Values from experiment

Task: give the experimental result for Zn3N2 (anti-Mn2O3 type, Ia-3, Z = 16).
Answer: unit cell volume 935.4 Å³, or 11.69 Å³ per atom

Task: give the experimental result for Er2CoSi2 (C2/m, Z = 4, diffraction).
Answer: unit cell volume 367 Å³, or 18.35 Å³ per atom

Task: give the experimental result for NaC2O5N2H5 (Cc, 60 atoms per cell, 293 K, diffraction).
Answer: unit cell volume 600.9 Å³, or 10.01 Å³ per atom

Task: give the experimental result for Zr5Si3 (Mn5Si3 type, P63/mcm, Z = 2).
Answer: unit cell volume 297.2 Å³, or 18.57 Å³ per atom